## orthorhombic TaDyPb<sub>2</sub>O<sub>6</sub> [Pnma]
r2SCAN, an upper bound results
ferroelectric double-well depth: 0.0 meV per atom
polarization switching barrier: 0.0 meV per atom

## tetragonal ZrSiO [P4/nmm]
PBE results
average volume per atom: 13.4 A^3/atom

## tetragonal NiK<sub>3</sub>O<sub>4</sub> [I-42m]
r2SCAN results
ΔE<sub>f</sub>: -1.12 eV/atom

## triclinic GdCaI<sub>5</sub> [P1]
r2SCAN results
remark: the magnetic order is undecided
net magnetization: 1.00 μ_B/atom

## orthorhombic Bi<sub>2</sub>PdK<sub>2</sub> [Cmcm]
HSE06 results
calculated direct band gap: 0.84 eV

## tetragonal NiTa<sub>4</sub>Ge [I422]
r2SCAN results
root-mean-square band velocity at E<sub>F</sub>: 2.33 10⁵ m/s

## BaSnF6 [R-3]
HSE06 results
calculated direct band gap: 7.85 eV

## orthorhombic Al<sub>4</sub>NiCe [Cmcm]
r2SCAN results
density ρ: 4.80 g/cm^3
formation energy with respect to competing phases: -3 meV per atom
crystal binding energy relative to isolated atoms: 4.39 eV/atom
N(E<sub>F</sub>): 0.53 per eV per atom

## hexagonal lithium phosphide [P6<sub>3</sub>/mmc], biaxially strained by -1% in the (0001) plane
PET-OMat-S (machine-learned potential) results
softest optical mode frequency at q = 0 (negative if unstable): 128.6 cm⁻¹

## C15 W<sub>2</sub>Hf [Fd-3m], uniaxial strain ∥ [111]: +1%, transverse dimensions constant
PBEsol results
mean nearest-neighbor separation: 2.823 Å
min. Hf–1NN distance: 3.128 Å
first-shell Hf bond distance (max.): 3.297 Å

## orthorhombic Zr<sub>2</sub>BaN<sub>2</sub>Se<sub>2</sub> [Immm]
r2SCAN results
density ρ: 5.62 g/cm^3
crystal binding energy relative to isolated atoms: 6.00 eV/atom

## Hf2VN3 [P-3m1], on the lattice of Hf2ZrN3
PBE results
N(E) within ~0.2 eV of E<sub>F</sub>: 0.535 states/eV per atom

## Heusler InZrAu<sub>2</sub> [Fm-3m]
r2SCAN results
electrical resistivity of a square nanowire 8 nm wide at room temperature (r2SCAN): 37.9 micro-ohm cm

## cubic InCs<sub>2</sub>AsCl<sub>6</sub> [Fm-3m], gap: own, wavelength: 589, thickness: 500
r2SCAN+rVV10 with independent particles and r2SCAN+rVV10's gap, at long wavelengths results
n(0) (IPA): 3.06
independent-particle birefringence Δn in the long-wavelength limit: 0.000

## monoclinic S<sub>4</sub>As<sub>2</sub>F<sub>12</sub> [C2/m]
HSE06 results
calculated direct band gap: 3.57 eV

## CaF2 [Fm-3m]
TPSS results
calculated band gap: 7.88 eV
observed: band gap = 12.0 eV (approximate value)

## orthorhombic ZrCuKSe<sub>3</sub> [Cmcm]
HSE06 results
calculated band gap: 1.02 eV
observed: band gap = 0.9 eV (powder, diffuse reflectance)

## orthorhombic SrLiPo<sub>3</sub> [Cmcm]
r2SCAN results
net magnetization: 0.00 μ_B/atom

## TaMo2Pt [P42/mmc]
PET-MAD-S 1.6 (machine-learned potential) results
c<sub>44</sub>: 53.14 GPa
ν (Hill average): 0.339
longitudinal acoustic velocity (polycrystalline average): 4.646 km/s
transverse acoustic velocity v<sub>T</sub> in polycrystalline form: 2.291 km/s
Debye temperature (elastic): 303.9 K

## tetragonal NpK<sub>2</sub>O<sub>4</sub> [I4/mmm]
PBE results
average volume per atom: 17.9 A^3/atom

## orthorhombic potassium niobium oxide [Ima2]
r2SCAN results
calculated band gap: 3.74 eV

## hexagonal WC [P-6m2], +1% biaxial strain in the (0001) plane
r2SCAN results
N(E) within ~0.2 eV of E<sub>F</sub>: 0.138 states/eV per atom
free-carrier plasma energy averaged over all directions: 3.146 eV
intraband plasma energy for polarisation parallel to the basal plane: 3.260 eV
Drude plasma frequency for light polarized along c: 2.904 eV
ρ × λ (directional average): 27.40 10⁻¹⁶ Ω m²
ρλ figure of merit for basal-plane transport: 24.95 10⁻¹⁶ Ω m²

## wurtzite InN [P63mc], -3% biaxial strain in the (0001) plane
PBE+D4 results
average volume per atom: 15.3 A^3/atom
observed: unstrained InN (P63mc): volume = 15.39 Å³/atom (diffraction)

## Ti<sub>2</sub>CGe MAX phase, [0001] axis strained uniaxially by +0.75%
MACE-MPA-0 (machine-learned potential) results
E(ε) − E(0): 0.387 meV per atom
longitudinal stress in uniaxial tension (+) or compression (−): 1.263 GPa

## trigonal Al<sub>2</sub>Nb<sub>3</sub>Hf<sub>3</sub>C<sub>4</sub> [P3m1]
SevenNet-l3i5 (machine-learned potential) results
softest optical mode frequency at q = 0 (negative if unstable): 36.81 cm⁻¹

## Ca impurity in 400-nm-thick Ga<sub>14</sub>In<sub>22</sub>N<sub>36</sub> with a doping concentration of 1 × 10¹⁷ cm⁻³
VASP (PBE+U) results
energy level above the valence-band maximum (VBM): 0.4379 eV
log₁₀ of the SRH-limited carrier lifetime: -8.84 s
open-circuit voltage V<sub>oc</sub>: 0.890 V

## tetragonal zirconium diantimonide [P4/nmm]
r2SCAN+rVV10 results
average volume per atom: 24.3 A^3/atom
observed: ZrSb2 (Pnnm): volume = 24.13 Å³/atom (diffraction)

## trigonal trinickel disulfide [P3<sub>2</sub>21]
r2SCAN results
density ρ: 6.13 g/cm^3
formation energy with respect to competing phases: 133 meV per atom
crystal binding energy relative to isolated atoms: 4.27 eV/atom
N(E<sub>F</sub>): 0.54 per eV per atom
observed: Ni3S2 (R32): cohesive energy = 4.3 eV per atom; Ni3S2 (heazlewoodite, R32): density = 5.82 g/cm³

## trigonal Hg<sub>3</sub>SbF<sub>6</sub> [P-3m1]
r2SCAN+rVV10, from the optical spectrum results
plasma frequency of the Drude term: 5.35 eV

## Ti2PtAl [P3m1]
PBEsol results
remark: without LO-TO splitting
highest-frequency Γ mode without LO–TO splitting: 335 cm⁻¹

## fluorite-type Ga<sub>2</sub>Au
r2SCAN results
room-temperature resistivity: 10.3 micro-ohm cm
observed: resistivity = 13 μΩ cm (295 K, quoted from Jan et al.)

## rhombohedral CrTl<sub>3</sub>KF<sub>5</sub> [R-3m]
r2SCAN+U results
ΔE<sub>f</sub>: -1.80 eV/atom